Simulation summary

compound & space group & functional & 300 K volume [Å^3/atom] & mass density at 300 K [g/cm^3] & static bulk modulus [GPa] & bulk modulus of elasticity at 0 K [GPa] & bulk modulus of elasticity at 300 K [GPa] & isobaric heat capacity at 300 K [J/(mol K)] & measured \\
\hline
corundum (Al$_2$O$_3$) & - & DFT (r2SCAN) & 8.59 & 3.94 & 256 & 248 & 247 & 80.0 & volume = 8.49 Å³/atom (298 K, diffraction), density = 3.98 g/cm³ (sapphire, 293 K), bulk modulus = 253 GPa (trigonal), heat capacity = 79 J/(mol K) (298.15 K, evaluated compilation) \\
ordered In$_{0.5}$Al$_{0.5}$Sb & I-42d, tetragonal & r2SCAN+rVV10 & 31.87 & 5.02 & 52 & 51 & 51 & 47.0 & - \\
As$_4$CdIn$_2$Sn & I-42m, tetragonal & r2SCAN+rVV10 & 28.20 & 5.60 & 59 & 58 & 58 & 190.4 & - \\
As$_2$Cd & I4$_1$22, tetragonal & r2SCAN+rVV10 & 25.10 & 5.78 & 47 & 46 & 45 & 71.7 & density = 5.88 g/cm³ (tetragonal) \\